According to GGA-PBE, Mo2TaWN2 in P4mm has a calculated E_gap of 0.00 eV. According to HSE03, B2PN in P-4m2 has a calculated E_gap of 1.06 eV. According to r²SCAN, WRu3Ga2 in C2/m has a calculated E_gap of 0.00 eV. As measured, TiO2 (anatase, I41/amd) has a band gap of 3.2 eV (bulk value). At the GGA-PBE level, cubic TiO2 in Fm-3m shows a calculated E_gap of 1.14 eV. According to r²SCAN, PtAg3 in Pmmm has a calculated E_gap of 0.00 eV. According to r²SCAN, ordered Al0.5In0.5 in P4/mmm has a calculated E_gap of 0.00 eV. According to r2SCAN+rVV10, KNi6Sn6 in R-3m has a calculated E_gap of 0.00 eV. According to HSE, GeAsSe in P-3m1 has a calculated E_gap of 0.00 eV. In experiments on Ga2Se3 (Cc), the band gap is 2.04 eV (β, 77 K, indirect, electroabsorption). At the HSE level, β-Ga2Se3 in Cc shows a calculated E_gap of 2.12 eV. According to GGA-PBE, RbYTe2 in P63/mmc has a calculated E_gap of 1.39 eV. According to DFT-LDA, Mn3NiN in Pm-3m (+1.5% uniaxial strain along [001], other dimensions held) has a calculated E_gap of 0.00 eV. Measurements on Hg3Te2Cl2 (I213) find a band gap of 2.63 eV (295 K, absorption edge). According to HSE, Hg3Te2Cl2 in I213 has a calculated E_gap of 2.95 eV. According to rSCAN, TiCuAl4 in I4/mmm has a calculated E_gap of 0.00 eV. When K2PdC2 (P-3m1) is measured, the optical gap is 2.55 eV (at the absorption edge's inflection point, at an unstated temperature, by diffuse reflectance, on a powder). According to HSE06@PBE, K2PdC2 in P-3m1 (+1.5% uniaxial deformation along [0001], cell otherwise fixed) has a calculated E_gap of 2.42 eV. At the r2SCAN+rVV10 level, KMn4AsSe3 in Cmcm shows a calculated E_gap of 1.41 eV. In experiments on LiGaO2 (Pna21), the band gap is 5.6 eV (orthorhombic). At the DD-RSH-CAM with spin-orbit coupling level, β-LiGaO2 shows a calculated E_gap of 7.16 eV.